{"formula": "BiFeO3 (rhombohedral perovskite, R3c, hexagonal axes, Z = 6, 298 K)", "source": "measured", "unit cell volume [Å³]": 374.3}
{"formula": "C7H7IN2O3 (P-1, Z = 2, 120 K, diffraction)", "source": "measured", "unit cell volume [Å³]": 451.5}